DFT results

## silver hafnium hydride (Ag3HfH7) (space group Fmm2)
GGA-PBEsol results
ΔE_f: 0.05 eV per atom

## cobalt telluride (CoTe) (space group P4/nmm)
r2SCAN+rVV10 results
ΔE_f: 0.01 eV per atom
observed: CoTe (NiAs type, P63/mmc): formation enthalpy -37.6 kJ/mol (298 K)

## Pt-Cd compound Pt3Cd7 (space group Imm2)
r²SCAN results
ΔE_f: -0.30 eV per atom

## vanadium chromium silicide (V2Cr3Si3) (space group Ibam)
r²SCAN results
ΔE_f: -0.37 eV per atom

## Au2HgSiSeTe3 (space group P1)
r²SCAN results
remark: doubtful: it includes the strain energy of another functional's geometry
ΔE_f: -0.06 eV per atom

## Co2Si (space group Pnma)
r²SCAN results
ΔE_f: -0.32 eV per atom
observed: formation enthalpy -123 kJ/mol (at 298 K, by Knudsen effusion mass spectrometry)

## Lu-Zr-Ru compound Lu3ZrRu4 (space group C2/m)
BEEF-vdW results
remark: doubtful: it includes the strain energy of another functional's geometry
ΔE_f: -0.50 eV per atom

## UTe4Cl6 (space group C2/m)
r2SCAN+rVV10 results
ΔE_f: -1.17 eV per atom